Computed values

compound	space group	system	method	remark	result	expt.
tetragonal RhPdPtSb	P4/nmm	-	DFT (r2SCAN)	-	Rh 4d PDOS per atom integrated over occupied states 8.5; band center ε_4d − E_F of occupied Rh states -2.55 eV; Pd 4d PDOS per atom integrated over occupied states 9.4; band center ε_4d − E_F of occupied Pd states -2.83 eV; Pt 5d PDOS per atom integrated over occupied states 9.1; band center ε_5d − E_F of occupied Pt states -3.40 eV	-
triclinic Gd3(BO3)S3	P-1	-	DFT (r2SCAN)	-	electron band mass 0.77 m0	-
antifluorite Li2Po	-	-	r2SCAN+rVV10	-	elastic stiffness C11 42.6 GPa; elastic stiffness C12 15.1 GPa; elastic stiffness C44 19.6 GPa	-
monoclinic Cs2GaAlSe4	C2	-	r2SCAN+rVV10	-	electron effective mass along a direction 8° from the reciprocal axis c* 0.41 m0; effective electron mass at 8° to the a direction 0.63 m0; electron mass parallel to the b-axis 1.3 m0	-
gray As	-	-	HSE06+D3(BJ)	-	minimum optical phonon frequency ω_min at the Γ point (imaginary modes negative) 197.2 cm^-1	-
orthorhombic CaAgVO4	Pnma	-	DFT (r2SCAN)	-	electron–LO-phonon coupling constant α_e 3.87; E_b (electron polaron) 186 meV; polaron mass for electrons 4.2 m0; hole Fröhlich coupling constant 4.49; binding energy of the hole polaron 212 meV; polaron effective mass m_p* (holes) 6.9 m0	-
rhombohedral Ti2Ni3Sn2	R3m	-	DFT (r2SCAN)	-	intraband plasma frequency 2.09 eV; RMS Fermi velocity 2.29 ×10⁵ m/s; ρ·λ 26.3 ×10⁻¹⁶ Ω m²; minimum unscreened plasma frequency 2.08 eV; maximum plasma frequency 2.09 eV; electrical resistivity times electron mean free path (ρ·λ) for transport along the best axis 26.0 ×10⁻¹⁶ Ω m²	-
orthorhombic Rb2NaZnCl5	Cmc21	-	r2SCAN+rVV10 shifted to the HSE06 gap	-	n_a(589 nm) 1.65; n_b(589 nm) 1.64; refractive index along the c axis at 589 nm 1.65	-
rhombohedral InAl5P6	R3	-	SCAN	-	directionally averaged hole effective mass (harmonic mean) 0.424 m0	-
triclinic Li3Ni2Fe2O8	P-1	-	hybrid DFT (HSE06)	-	largest absolute integrated magnetization in any Fe atomic sphere 4.01 μ_B; largest absolute integrated magnetization in any Ni atomic sphere 1.69 μ_B; largest absolute integrated magnetization in any O atomic sphere 0.16 μ_B	-
rhombohedral Ca3RuO6	R-3	-	DFT (r2SCAN)	-	centroid of the Ca-projected phonon DOS 225 cm^-1; centroid of the Ru-projected phonon DOS 263 cm^-1; centroid of the O-projected phonon DOS 395 cm^-1	-
CdPd3O4	Pm-3n	-	DFT (r2SCAN)	-	intraband plasma frequency 1.01 eV; RMS Fermi velocity 1.81 ×10⁵ m/s; ρ·λ 98.7 ×10⁻¹⁶ Ω m²	-
CaMg2H6	P4/mmm	-	PET-OMAD-S (machine-learned potential)	without LO-TO splitting	maximum zone-center phonon frequency (no LO-TO splitting) 1742 cm^-1	-
vaterite CaCO3	C2/c	-	an estimate of Ce³⁺'s light (PBEsol ΔSCF and a learned potential's force constants, scaled to measurement)	-	predicted energy of the 5d–4f luminescence of Ce³⁺ 3.30 eV	-
trigonal Mg2Al2Te2Se3	P-3m1	-	DFT (r2SCAN)	-	computed E_gap 2.29 eV	-
tetragonal Mg2ZrCu	I4/mmm	-	DFT (r2SCAN)	-	electronic density of states near the Fermi level (within about 0.2 eV) 0.451 states/eV per atom	-
triclinic PaHBr6	P-1	-	r2SCAN+rVV10	-	hole effective mass at 31° from the a axis 1.8 m0; effective mass of holes at an angle of 12° to [101] 4.0 m0; effective mass of holes at 24° to the b-axis 40 m0	-
LaB6 (111) [Pm-3m] on top of YB6 (111) [Pm-3m]	-	-	r2SCAN+rVV10	-	work of separation W_sep 3.54 J/m2; shortest interfacial contact distance 1.75 Å; contact potential difference Φ(film) − Φ(substrate) -0.287 eV	-
orthorhombic CeAcVN4	Cmcm	-	DFT (r2SCAN)	-	mean atoms-in-molecules (AIM) charge on Ce 2.02 e; mean atoms-in-molecules (AIM) charge on Ac 2.07 e; mean atoms-in-molecules (AIM) charge on V 1.97 e; mean atoms-in-molecules (AIM) charge on N -1.52 e	-
monoclinic Na3Ga(HPO4)(PO4)(OH)	C2/m	-	DFT (r2SCAN)	-	elastic stiffness C44 31.7 GPa; elastic stiffness C55 39.8 GPa; elastic stiffness C66 28.9 GPa; elastic stiffness C15 8.2 GPa; elastic stiffness C25 3.7 GPa; elastic stiffness C35 2.7 GPa	-
rhombohedral Na3Co(NO2)6	R-3	-	r2SCAN+U	-	average volume per atom 11.8 A^3/atom	volume 11.70 Å³/atom (10 K, diffraction)
orthorhombic Ti2WMoS8	Pmm2	neutral V_S defect (next to 2 Mo and 1 Ti), 24-atom simulation cell	optB88-vdW	-	electronic density of states near the Fermi level (within about 0.4 eV) 0.472 states/eV per atom	-
monoclinic Ac4N2S3	C2/m	-	DFT (r2SCAN)	-	minimum optical phonon frequency ω_min at the Γ point (imaginary modes negative) 61.78 cm^-1; average high-frequency dielectric constant 5.494; zero-frequency electronic refractive index (directional average) 2.344	-
tetragonal YAlIn2N4	P-42m	-	TM	-	electron band mass 0.17 m0	-
Ga3P2As	Pmn21	-	DFT (r2SCAN)	-	average volume per atom 21.0 A^3/atom	-
rhombohedral Sn2Te3	R-3	temperature: 300	Boltzmann equation in r2SCAN+rVV10	-	mean fractional phonon linewidth ⟨Γ/ω⟩ at T = 300 K from vdW-corrected r²SCAN 11.6 %	-
hexagonal HgP2	P63/mmc	positive charge carriers (holes)	HSE06+SOC	-	thermopower S with 1e+18 carriers/cm³ at 600 K 5 μV K⁻¹; thermopower S with 1e+19 carriers/cm³ at 600 K 223 μV K⁻¹; thermopower S with 1e+20 carriers/cm³ at 600 K 123 μV K⁻¹; thermopower S with 1e+21 carriers/cm³ at 600 K 110 μV K⁻¹	-
hexagonal KZnBi	P63/mmc	-	r2SCAN+rVV10	-	volume-normalised absorption cross-section of a small spherical particle in water over 400–700 nm 7.8 μm²/μm³; volume-normalised absorption cross-section of a small spherical particle in water over 700–1350 nm 2.6 μm²/μm³	-
Sr4RhAu	P4/mmm	-	DFT (r2SCAN)	-	computed SOC-corrected band gap 0.00 eV	-
beta-ZnP2	P21/c	300 K	DFT (r2SCAN)	-	phononic part of the thermal conductivity 18 W/mK; isotopically pure κ_ph 19 W/mK; lattice thermal conductivity including grain-boundary scattering (100 nm grains) 5.3 W/mK; lattice thermal diffusivity 10 mm²/s; constant-volume volumetric heat capacity ρc_v 1.81 MJ/(m³ K); heat-capacity-weighted relative anharmonic linewidth (% of phonon frequency) 0.86	ZnP2 (P41212): thermal conductivity 14 W/(m K) (single crystal, 300 K)
Sc2Ni3Si5	Cmc21	-	DFT (r2SCAN)	-	3d-projected local density of states at the Fermi level per eV per scandium atom 0.49; 3d-projected local density of states at the Fermi level per eV per nickel atom 0.22; 3p-projected local density of states at the Fermi level per eV per silicon atom 0.12	-
orthorhombic C4H8BrNO2	P212121	-	r2SCAN+rVV10	-	m_h* (∥ c) 7.9 m0; hole eff. mass (a direction) 8.7 m0; hole effective mass along b 19 m0	-